Computed values

alpha-AlCaF5
functional: HSE06
calculated least direct gap: 9.63 eV
calculated band gap with spin-orbit coupling: 9.63 eV

CdBi2O5 (Pbca)
functional: HSE06
calculated least direct gap: 1.47 eV

SnFeMn2O6 (P1)
functional: HSE06
calculated least direct gap: 1.89 eV
calculated band gap with spin-orbit coupling: 1.73 eV

Nb3InO9 (C2/c)
functional: HSE06
calculated least direct gap: 5.34 eV

lacunar spinel V4AlS8 (F-43m)
functional: HSE06
calculated least direct gap: 1.39 eV

RhTlRb2Cl6 (Fm-3m)
functional: HSE06
calculated least direct gap: 2.44 eV
calculated band gap with spin-orbit coupling: 2.31 eV
calculated least direct gap with spin-orbit coupling: 2.31 eV

VSe4 (C2/c)
functional: HSE06
calculated least direct gap: 1.49 eV

RuLiKBr6 (P312)
functional: HSE06
calculated least direct gap: 1.57 eV

Sr3AlN3 (P21/c)
functional: HSE06
calculated least direct gap: 3.00 eV
calculated band gap with spin-orbit coupling: 2.84 eV

MoO3 (P31c)
functional: HSE06
calculated least direct gap: 4.05 eV
calculated band gap with spin-orbit coupling: 3.81 eV
density: 4.72 g/cm³
energy above competing phases: 63 meV/atom
expt.: MoO3 (orthorhombic alpha-MoO3, Pnma): smallest direct gap = 3.2 eV (nanostructure, diffuse reflectance spectroscopy), band gap = 3.2 eV; MoO3 (orthorhombic, Pnma): density = 4.69 g/cm³

PoS2 (P-3m1)
functional: HSE06+D3
calculated least direct gap: 1.11 eV
calculated band gap with spin-orbit coupling: 0.20 eV
density: 6.18 g/cm³

InCsBrCl (R3m)
functional: HSE06
calculated least direct gap: 3.60 eV
calculated band gap with spin-orbit coupling: 3.45 eV

RhK4O5 (I4)
functional: HSE06
calculated least direct gap: 2.13 eV

Zr6Nb2O17 (C2)
functional: r2SCANh
calculated least direct gap: 4.37 eV
calculated band gap with spin-orbit coupling: 4.27 eV
density: 6.23 g/cm³
energy above competing phases: 20 meV/atom

W3TaNaO12 (C2/c)
functional: HSE06
calculated least direct gap: 4.66 eV
density: 5.73 g/cm³
energy above competing phases: 15 meV/atom

CaYbPI (R3m)
functional: HSE06
calculated least direct gap: 1.48 eV
calculated band gap with spin-orbit coupling: 0.86 eV
calculated least direct gap with spin-orbit coupling: 0.93 eV

GaMnLa3Se7 (P6_3)
functional: HSE06
calculated least direct gap: 2.84 eV

C2HK5N4 (P4/ncc)
functional: HSE06
calculated least direct gap: 5.27 eV
calculated band gap with spin-orbit coupling: 5.27 eV

BiS2 (C2/m)
functional: HSE06
calculated least direct gap: 1.91 eV
calculated band gap with spin-orbit coupling: 1.23 eV
calculated least direct gap with spin-orbit coupling: 1.26 eV
expt.: optical gap = 1.1 eV (at an unstated temperature, by UV-Vis-NIR spectroscopy)

C8H18BrLiN2O4 (Fdd2)
functional: HSE06
calculated least direct gap: 5.88 eV
calculated band gap with spin-orbit coupling: 5.74 eV
calculated least direct gap with spin-orbit coupling: 5.74 eV

ZnAmPO (R-3m)
functional: HSE06
calculated least direct gap: 0.52 eV

La2BaTe4 (Pnma)
functional: HSE06
calculated least direct gap: 1.40 eV
calculated band gap with spin-orbit coupling: 1.20 eV
calculated least direct gap with spin-orbit coupling: 1.20 eV

Y2CeRb3S6 (C2/m)
functional: HSE06
calculated least direct gap: 2.95 eV

MgGd2GeO6 (R-3)
functional: HSE06
calculated least direct gap: 6.65 eV

Ag2NaKSe2 (P-3m1)
functional: HSE06
calculated least direct gap: 0.99 eV
calculated band gap with spin-orbit coupling: 0.95 eV

UMnCl6 (P-31c)
functional: HSE06
calculated least direct gap: 3.07 eV

monoclinic ScOF (P2_1/c)
functional: HSE06
calculated least direct gap: 6.55 eV

WMn3N4 (Pmn2_1)
functional: r2SCAN
calculated least direct gap: 1.52 eV

NpCu2Cl6 (P2_1/c)
functional: HSE06
calculated least direct gap: 2.27 eV

RbCoBr3 (P63/mmc)
functional: HSE06
calculated least direct gap: 3.71 eV

β-V2O5 (P2_1/m)
functional: HSE06+D3
calculated least direct gap: 3.34 eV
density: 3.88 g/cm³
energy above competing phases: 26 meV/atom
expt.: V2O5 (Pmmn): smallest direct gap = 2.3 eV (powder, diffuse reflectance), density = 3.352 g/cm³ (295.8 K)

SnCdCs2Se4 (C2/c)
functional: HSE06
calculated least direct gap: 1.88 eV